Computed values

crystal	symmetry	system	functional	remark	result	expt.
Y8RhPd2	C2/m	-	r²SCAN	-	states at the Fermi level 0.88 per eV per atom	-
RbTiCdAs2	No. 67	NM calculation	r²SCAN	-	volume 27.5 Å³ per atom	-
KPb2Cl6	No. 136	-	r2SCAN+rVV10	-	energy of formation -1.42 eV per atom	-
K2Mg2Si2O7	P-31m	-	r²SCAN	-	shear modulus 80.7 GPa; Young's modulus 199 GPa; Poisson ratio 0.23; density 3.33 g/cm³; hydrostatic bulk modulus 122 GPa; universal anisotropy index 0.46	-
glassy Hf30.2Y3.7O66	-	-	r2SCAN+rVV10	a learned potential made the glass	density 9.20 g/cm³	-
BaZnGa3	I4mm	-	r²SCAN	-	states at the Fermi level per eV per atom of its element (Ba 5d) 0.43; states at the Fermi level per eV per atom of its element (Zn 3d) 0.013; states at the Fermi level per eV per atom of its element (Ga 4s) 0.062; states at the Fermi level per eV per atom of its element (Ga 4p) 0.38	-
Fr2PCl5	No. 107	-	r2SCAN+rVV10	-	distance to the next valence band 1.13 eV	-
Zn5Al	No. 65	-	r²SCAN	-	electrons per atom (filled shells, Zn 3d) 10; band centre from the Fermi level (filled shells, Zn 3d) -7.91 eV; electrons per atom (filled shells, Al 3p) 3.4; band centre from the Fermi level (filled shells, Al 3p) -4.25 eV	-
MgCd2ZnSe4	No. 160	-	MACE-MPA-0 (machine-learned potential)	without LO-TO splitting	top optical phonon 293 cm⁻¹	-
FePd14Pt	No. 38	-	r²SCAN	-	field gradient Vzz (Fe) -1.80 ×10²¹ V/m²; field gradient's asymmetry (Fe) 0.78	-
CsKNbSeS2	No. 2	-	r2SCAN+rVV10	-	field gradient Vzz (Se) 3.89 ×10²¹ V/m²; field gradient's asymmetry (Se) 0.46	-
Mg2V(PO4)(P2O7)	No. 14	-	HSE	-	calculated band gap 3.37 eV	-
CaSn2O3	No. 62	-	r2SCAN+rVV10	-	rms displacement along one axis at 0 K (Ca) 0.048 Å; rms displacement along one axis at 0 K (Sn) 0.039 Å; rms displacement along one axis at 0 K (O) 0.061 Å	-
C4Cl6	No. 12	-	r²SCAN	doubtful: it includes the strain energy of another functional's geometry	energy of formation 0.07 eV per atom	-
BaSc(BO3)2	No. 148	-	r²SCAN	-	net moment 0.10 μB per atom	-
wurtz-stannite Cu2CdSiS4	-	n-type conduction	r2SCAN with spin–orbit coupling	-	Seebeck coefficient at 900 K (doping 1e+18 per cm³) -459 μV/K; Seebeck coefficient at 900 K (doping 1e+19 per cm³) -267 μV/K; Seebeck coefficient at 900 K (doping 1e+20 per cm³) -111 μV/K	-
Sr2ZnSbAs	Cmc21	-	r2SCAN+rVV10 shifted to the HSE06 gap	-	refractive index at long wavelengths 2.99; electronic permittivity 8.96; refractive index at 589 nm 3.86; birefringence at long wavelengths 0.236; birefringence at 589 nm 0.521; onset of direct absorption at 1 per μm 1.83 eV	-
Sr3Rh4Sb4	No. 71	-	r²SCAN	-	absorption of a small sphere in water (400 to 700 nm) 25 μm²/μm³; absorption of a small sphere in water (700 to 1350 nm) 6.6 μm²/μm³	-
MgZn3Se4	No. 121	zinc on the selenium site (Zn_{Se}), under the most favorable growth conditions for the defect	r2SCAN with HSE06 band edges	-	formation energy with Fermi level at valence band top (charge +2) -0.13 eV; formation energy with Fermi level at valence band top (charge +1) 1.28 eV; formation energy with Fermi level at valence band top (charge 0) 2.89 eV; formation energy with Fermi level at valence band top (charge -1) 5.31 eV; formation energy with Fermi level at valence band top (charge -2) 8.37 eV	-
Ti3ZnN	No. 194	-	GGA-PBEsol	without LO-TO splitting	top optical phonon 823 cm⁻¹	-
Al2Se2S	No. 12	at 600 kelvin	r2SCAN+rVV10	-	lattice thermal conductivity 2.6 W/(m K); isotopically pure lattice thermal conductivity 2.6 W/(m K); lattice thermal conductivity in 100 nm grains 2.0 W/(m K); lattice thermal diffusivity 1.4 mm²/s; isochoric heat capacity 1.77 MJ/(m³ K); heat capacity weighted anharmonic linewidth percent of frequency 6.8	-
lanthanum tantalate (LaTaO4)	No. 88	ε_biax = +1.2% in the (001) plane	SCAN+rVV10	-	volume 14.1 Å³ per atom	unstrained LaTaO4 (Cmc21): volume = 13.72 Å³/atom (diffraction)
andalusite (Al2SiO5)	-	(101) slab, O termination above O and AlSi, from the bulk band edges	HSE	-	surface electron affinity 2.08 eV	-
Cu2ZnSi0.75Ge0.25Te4	No. 121	random solid solution	r2SCAN+rVV10	-	mixing energy 0.2 meV/atom; interaction parameter 0.011 eV per shared site; density 5.85 g/cm³; volume above Vegard's law 0.0 %	-
BaBi2O4	C2/m	-	mBEEF	-	calculated smallest direct gap 2.996 eV	-
Hf2InB	No. 194	-	r²SCAN	-	bulk modulus 109 GPa	-
CaZr(AsO4)2	No. 119	at 300 kelvin	r²SCAN	-	lattice thermal conductivity 9.0 W/(m K); isotopically pure lattice thermal conductivity 9.0 W/(m K); lattice thermal conductivity in 100 nm grains 6.2 W/(m K); lattice thermal diffusivity 3.7 mm²/s; isochoric heat capacity 2.43 MJ/(m³ K); heat capacity weighted anharmonic linewidth percent of frequency 1.6	-
La3GaO6	No. 36	hole transport	HSE06 with spin–orbit coupling	-	highest power factor over relaxation time (300 K) 8.8 ×10¹⁰ W/(m K² s); highest power factor over relaxation time (600 K) 12 ×10¹⁰ W/(m K² s); highest power factor over relaxation time (900 K) 13 ×10¹⁰ W/(m K² s)	-
La4SbAsTe2	No. 10	-	r2SCAN+rVV10	-	quadrupole coupling size (As) 7.25 MHz; highest NQR line (As) 3.68 MHz	-
In3GaO6	R-3	at 300 K	r²SCAN	-	cubic forces at classical thermal displacements percent of harmonic 15; four phonon percent of heat carrying phonons scattering 3; tunnelling percent of conductivity 5	-
yttrium monocarbide (YC)	No. 12	-	r2SCAN+rVV10	metallic, and in good metals electrons carry most of the heat	bulk over shear modulus 1.64; longitudinal sound speed 5.14 km/s; transverse sound speed 2.98 km/s; mean sound speed 3.31 km/s; Debye temperature 376 K; minimum lattice thermal conductivity 0.90 W/(m K)	-
InP4N7	No. 31	-	r²SCAN	-	energy of formation -0.42 eV per atom	-